Simulation summary

formula  symmetry  case  method  result  experimental value
Be1 P1 Rb1  No. 12  -  PBEsol, harmonic, at constant volume  harmonic Cv(298 K) from PBEsol 62.7 J/(mol K)  -
B1 K1 Li2 N2  No. 139  -  PBEsol, harmonic  ω_upper/ω_lower for the first phonon band gap (PBEsol, 1 if none) 1.13; E_ZPE from PBEsol phonons 80.9 meV/atom; PBEsol vibrational entropy S_vib at 298 K 111.0 J/(mol K)  -
elemental tantalum (Ta)  No. 229  -  PBEsol  average linear thermal expansion coefficient at 300 K 6.664 ppm/K; mode-averaged Grüneisen parameter at T = 300 K 1.773; constant-pressure heat capacity at 300 K 25.43 J/(mol K); third-law entropy at 298.15 K 41.25 J/(mol K)  linear thermal expansion coefficient = 6.5 10⁻⁶/K (bcc, 293 K), Grüneisen parameter = 1.75 (from cV/beta extrapolated to 0 K), heat capacity = 25 J/(mol K) (273 to 373 K), standard entropy = 41 J/(mol K) (bcc, 298 K)
As1 Fe2 Nb2 Sb1  No. 115  -  PBEsol  average linear thermal expansion coefficient at 300 K 6.577 ppm/K; mode-averaged Grüneisen parameter at T = 300 K 1.627; constant-pressure heat capacity at 300 K 137.28 J/(mol K); third-law entropy at 298.15 K 159.66 J/(mol K)  -
Cd2 Pb3  No. 139  -  a learned potential, harmonic, at constant volume, on a structure that the potential relaxed and DFT didn't  harmonic phonon heat capacity at 298 K calculated with a machine-learned potential 124.0 J/(mol K)  -
fluorite cadmium difluoride (CdF2)  No. 225  pressure: 10 GPa  PBEsol  minimum optical phonon frequency ω_min at the Γ point (imaginary modes negative) 274.5 1/cm; average linear thermal expansion coefficient at 300 K 10.71 ppm/K; mode-averaged Grüneisen parameter at T = 300 K 1.701; constant-pressure heat capacity at 300 K 66.03 J/(mol K); third-law entropy at 298.15 K 73.98 J/(mol K)  CdF2 (Fm-3m) at ambient pressure: Grüneisen parameter = 2.45, heat capacity = 66.9 J/(mol K) (298.15 K), standard entropy = 77.4 J/(mol K) (single crystal, 298 K); CdF2 (fluorite, Fm-3m) at ambient pressure: linear thermal expansion coefficient = 19 10⁻⁶/K
rock salt silver monochloride (AgCl)  -  -  LDA  average linear thermal expansion coefficient at 300 K 20.66 ppm/K; mode-averaged Grüneisen parameter at T = 300 K 2.066; constant-pressure heat capacity at 300 K 50.32 J/(mol K); third-law entropy at 298.15 K 90.86 J/(mol K)  linear thermal expansion coefficient = 30 10⁻⁶/K (293 to 333 K), Grüneisen parameter = 2.081 (rock salt, 293 K), heat capacity = 51.6 J/(mol K) (300 K), standard entropy = 23 cal/(mol K) (298 K, heat capacity integration)
CaGa2  P63/mmc  -  PBEsol, harmonic  ω_upper/ω_lower for the first phonon band gap (PBEsol, 1 if none) 1; E_ZPE from PBEsol phonons 29.0 meV/atom; PBEsol vibrational entropy S_vib at 298 K 103.8 J/(mol K); harmonic Cv(298 K) from PBEsol 71.1 J/(mol K)  -
rock salt tantalum(IV) carbide (TaC)  -  -  PET-OMAD-S (machine-learned potential)  average linear thermal expansion coefficient at 300 K 6.412 ppm/K; mode-averaged Grüneisen parameter at T = 300 K 2.118; constant-pressure heat capacity at 300 K 37.22 J/(mol K); third-law entropy at 298.15 K 47.30 J/(mol K)  linear thermal expansion coefficient = 6.46 10⁻⁶/K, heat capacity = 36.6 J/(mol K) (cubic), standard entropy = 10.1 cal/(mol K) (298 K)
cobalt(IV) oxide (CoO2)  No. 60  -  PET-OMat, harmonic (on a structure that the potential relaxed and DFT didn't)  first phononic band gap edge ratio from a machine-learned interatomic potential (upper/lower, 1 when there is no gap) 1.07; zero-point energy from a machine-learned potential 77.4 meV/atom; vibrational entropy at 298 K from a machine-learning potential 42.0 J/(mol K); harmonic phonon heat capacity at 298 K calculated with a machine-learned potential 53.4 J/(mol K)  -
Co2ZrSi2  Fmmm  -  PET-OMAD-S (machine-learned potential)  average linear thermal expansion coefficient at 300 K 8.085 ppm/K; mode-averaged Grüneisen parameter at T = 300 K 1.646; constant-pressure heat capacity at 300 K 107.35 J/(mol K); third-law entropy at 298.15 K 112.30 J/(mol K)  -
double perovskite Ba2ScNbO6  No. 225  -  r2SCAN, harmonic, at constant volume  constant-volume heat capacity at 298 K (r2SCAN, harmonic approximation) 205 J/(mol K)  -
Ba1 Li2 Sn1  No. 225  -  r2SCAN, harmonic, at constant volume  constant-volume heat capacity at 298 K (r2SCAN, harmonic approximation) 93.6 J/(mol K)  -
SrBePF  P4/nmm  temperature: 300  PET-OMat, anharmonic (SCPH), at 300 K, on a structure that the potential relaxed and DFT didn't  V(300 K) from SCPH with an ML potential 16.90 Å3/atom; lattice vibrational entropy at T = 300 K (SCPH, ML force field) 98.0 J/(mol K)  -
WC-type molybdenum monophosphide (MoP)  -  -  PBEsol  third-law entropy at 298.15 K 40.98 J/(mol K)  -
A15 V3Sn  -  -  PBEsol  minimum optical phonon frequency ω_min at the Γ point (imaginary modes negative) 93.05 1/cm; average linear thermal expansion coefficient at 300 K 8.617 ppm/K; mode-averaged Grüneisen parameter at T = 300 K 1.712; constant-pressure heat capacity at 300 K 97.28 J/(mol K); third-law entropy at 298.15 K 120.04 J/(mol K)  standard entropy = 124.7 J/(mol K) (cubic, 298 K)
cubic perovskite CaPdH3  -  -  PBEsol, quasi-harmonic to first order, at constant pressure  constant-pressure heat capacity at 300 K calculated with PBEsol 75.5 J/(mol K)  -
ScAl2In  P4/mmm  -  PBEsol  average linear thermal expansion coefficient at 300 K 14.54 ppm/K; mode-averaged Grüneisen parameter at T = 300 K 1.742; constant-pressure heat capacity at 300 K 95.36 J/(mol K); third-law entropy at 298.15 K 118.12 J/(mol K)  -
Br4 Cd1 Li2  No. 31  -  r2SCAN+rVV10, harmonic  ω_upper/ω_lower of the lowest phonon gap (r2SCAN, 1 if none) 1.35; zero-point energy (ZPE) calculated with r2SCAN 29.0 meV/atom; r²SCAN-calculated S_vib at 298 K 288.4 J/(mol K)  -
zinc blende boron monoarsenide (BAs)  -  -  PBEsol  average linear thermal expansion coefficient at 300 K 3.963 ppm/K; mode-averaged Grüneisen parameter at T = 300 K 0.805; constant-pressure heat capacity at 300 K 34.36 J/(mol K); third-law entropy at 298.15 K 31.50 J/(mol K)  linear thermal expansion coefficient = 3.85 10⁻⁶/K (zinc blende, 298 K, temperature-dependent X-ray diffraction), Grüneisen parameter = 0.82 (295 K, from measured expansion), heat capacity = 31.4 J/(mol K) (zincblende, 300 K), standard entropy = 31.5 J/(mol K) (298 K)
indium antimony telluride (In3SbTe2)  No. 164  -  PET-OMAD, quasi-harmonic to first order, at constant pressure, on a structure that the potential relaxed and DFT didn't  MLIP-predicted specific heat at constant pressure at 300 K 154.8 J/(mol K)  -
defect chalcopyrite cadmium aluminum sulfide (CdAl2S4)  No. 82  -  a learned potential, harmonic, on a structure that the potential relaxed and DFT didn't  first phononic band gap edge ratio from a machine-learned interatomic potential (upper/lower, 1 when there is no gap) 1.03; zero-point energy from a machine-learned potential 49.0 meV/atom; vibrational entropy at 298 K from a machine-learning potential 183.4 J/(mol K)  -
fluorite-type gold dialuminide (AuAl2)  -  -  PBEsol  minimum optical phonon frequency ω_min at the Γ point (imaginary modes negative) 229.1 1/cm; average linear thermal expansion coefficient at 300 K 10.18 ppm/K; mode-averaged Grüneisen parameter at T = 300 K 1.663; constant-pressure heat capacity at 300 K 70.08 J/(mol K); third-law entropy at 298.15 K 90.33 J/(mol K)  -
B1 F4 I1 Mg1  No. 138  -  a learned potential, quasi-harmonic to first order, at constant pressure, on a structure that the potential relaxed and DFT didn't  MLIP-predicted specific heat at constant pressure at 300 K 132.3 J/(mol K)  -